DFT results

Ho3Ni2Sn3 (Cmcm) by DFT-r2SCAN (remark: 4f moments left out) -> magnetic moment per atom 0.00 μB per atom
URu4B4 (I41/acd) by DFT-r2SCAN -> imaginary part of the interband dielectric function at 0.5 eV 54, imaginary part of the interband dielectric function at 0.75 eV 32, imaginary part of the interband dielectric function at 1 eV 38, imaginary part of the interband dielectric function at 1.25 eV 42, imaginary part of the interband dielectric function at 1.5 eV 38, imaginary part of the interband dielectric function at 2 eV 31
CuPtAgAl (F-43m) by DFT-r2SCAN -> lowest ω_opt(Γ) (< 0 if imaginary) 117.1 cm⁻¹
Hf2Al (I4/mcm) by DFT-r2SCAN -> u_rms of Hf along c at 298 K 0.078 Å, rms displacement of Hf perpendicular to c at 298 K 0.073 Å, u_rms of Al along c at 298 K 0.068 Å, rms displacement of Al perpendicular to c at 298 K 0.078 Å
MnFe2Pt (I-4m2) by DFT (LDA) (remark: not the ground state; doubtful) -> volume per atom 11.5 A^3/atom
IrPd12Pt12Cu7 (Pm-3m) by DFT-r2SCAN -> volume per atom 14.3 A^3/atom
La2Mg4PtAg (Amm2) by DFT-r2SCAN (remark: metallic, and in good metals electrons carry most of the heat) -> bulk/shear modulus ratio 2.10, P-wave velocity VP 3.95 km/s, shear-wave speed cs 2.13 km/s, average sound speed v_avg 2.38 km/s, Debye temp. 244 K, theoretical minimum κL 0.54 W/m·K
BaSr2Si3O9 (P-1), holes by HSE06 with spin–orbit coupling -> peak thermoelectric power factor per relaxation time at room temperature 11 ×10¹⁰ W/(m K² s), peak thermoelectric power factor per relaxation time at 600 K 9.6 ×10¹⁰ W/(m K² s), peak thermoelectric power factor per relaxation time at 900 K 7.6 ×10¹⁰ W/(m K² s)
La2Ir3Al5 (Ibam) by DFT-r2SCAN -> electric field gradient (EFG) Vzz at lanthanum nuclei 4.24 ×10²¹ V/m², unsigned quadrupole coupling constant (QCC) of La 21.1 MHz, frequency of the uppermost La NQR line 4.52 MHz
Ba2P2Se6 (P21/c) by r2SCAN+rVV10 -> electron effective mass m* 1.10 m_e
MgCdSe2 (P3m1), interstitial Se, in the growth that favours it most by r2SCAN+rVV10 with HSE06 band edges -> formation energy ΔEf with the Fermi level at the center of the bandgap 1.53 eV
Sc5PSe4 (I4/m) by DFT-r2SCAN -> nearest-neighbour bond length d(Sc–P) 2.51 Å, nearest-neighbour bond length d(Sc–Se) 2.72 Å
rocksalt SnTe, holes by HSE06 with spin–orbit coupling -> peak thermoelectric power factor per relaxation time at room temperature 48 ×10¹⁰ W/(m K² s), peak thermoelectric power factor per relaxation time at 600 K 110 ×10¹⁰ W/(m K² s), peak thermoelectric power factor per relaxation time at 900 K 170 ×10¹⁰ W/(m K² s)
Ti5Fe4Ga (P4/mmm) by r2SCAN with spin–orbit coupling -> spin magnetization 0.15 T
AgInTe2 (I-42d) by DFT-r2SCAN -> volume per atom 34.1 A^3/atom [lab value: volume = 33.02 Å³/atom (diffraction)]
Mg5MnS6 (C2/m) by r2SCAN shifted to the HSE06 gap -> optical absorption edge at 1 μm⁻¹ (direct transitions only) 3.69 eV, calculated absorption threshold measured from the band-gap energy 0.24 eV, optical absorption edge at 10 μm⁻¹ (direct transitions only) 4.54 eV, α at 589 nm (direct transitions only) 0.00 per μm, theoretical maximum power conversion efficiency of a 0.5 μm thick solar cell from direct absorption 0.6 %
Cs3H2F (Immm) by DFT-r2SCAN -> lowest ω_opt(Γ) (< 0 if imaginary) 39.00 cm⁻¹, mean high-frequency relative permittivity 2.683, zero-frequency electronic refractive index (directional average) 1.638
AgSbOSe (P21) by DFT-r2SCAN -> nearest-neighbour bond length d(Sb–O) 2.02 Å, nearest-neighbour bond length d(Ag–Se) 2.57 Å, nearest-neighbour bond length d(Sb–Se) 2.61 Å
La3BC3 (Cmcm) by DFT-r2SCAN -> reflectivity (450 nm) 39 %, reflectivity (550 nm) 37 %, reflectivity (633 nm) 35 %, reflectivity (650 nm) 36 %
Y4ZnN2S (P-6m2) by DFT-r2SCAN -> Fermi-level DOS projected onto Y 4d orbitals (per eV per Y atom) 0.43, Fermi-level DOS projected onto Zn 3d orbitals (per eV per Zn atom) 0.014, Fermi-level DOS projected onto N 2p orbitals (per eV per N atom) 0.044, Fermi-level DOS projected onto S 3p orbitals (per eV per S atom) 0.028
Hf2VSi2Ge (Cmmm) by TM -> electronic density of states near the Fermi level (within about 0.4 eV) 0.707 states/eV per atom
MgCd4Se5 (R3m) by r2SCAN+rVV10 (remark: without LO-TO splitting) -> maximum zone-center phonon frequency (no LO-TO splitting) 304 cm⁻¹
CdZnS2 (P-4m2) by DFT-r2SCAN -> r2SCAN gap without SOC 1.93 eV
Nb3WO8 (Pm-3m) by DFT-HSE06 -> lowest ω_opt(Γ) (< 0 if imaginary) -426.4 cm⁻¹